Compound	Space group	expt.	Functional	Bulk modulus [GPa]
TaRhGe	F-43m	-	r2SCAN+rVV10	205
Ca<sub>8</sub>Ga<sub>2</sub>Sn	C2/m	-	r²SCAN	27
Mg4In3Ga2	C2/m	-	r²SCAN	50
Ni(VO)<sub>2</sub>(PO<sub>4</sub>)<sub>2</sub>	P2<sub>1</sub>/c	-	r2SCAN+U	109
C2H10N2O6P2Zn2	P21/c	-	r2SCAN+rVV10	33
Cu<sub>4</sub>TeSe<sub>2</sub>S	I-4	-	r²SCAN	77
La<sub>2</sub>Cu<sub>2</sub>Ag	P4/mbm	-	r²SCAN	60
Ti<sub>5</sub>Ta<sub>2</sub>Nb<sub>2</sub>	P-1	-	r²SCAN	135
CaAl<sub>2</sub>Te<sub>4</sub>	Cccm	-	r2SCAN+rVV10	31
Sc<sub>5</sub>MgCu<sub>6</sub>	Immm	-	r²SCAN	90
ordered Ga<sub>0.5</sub>Al<sub>0.5</sub>Sb	I-42d	-	r2SCAN+rVV10	57
perovskite CaSnO<sub>3</sub>	-	bulk modulus = 166 GPa (powder, ultrasonic interferometry)	r²SCAN	166
Er3Os4Ge13	Pm-3n	-	r²SCAN	130
ScPdZnAl	F-43m	-	r²SCAN	119
Ga3AlO6	P-1	-	r²SCAN	188
ottemannite Sn2S3	Pnma	-	r2SCAN+rVV10	30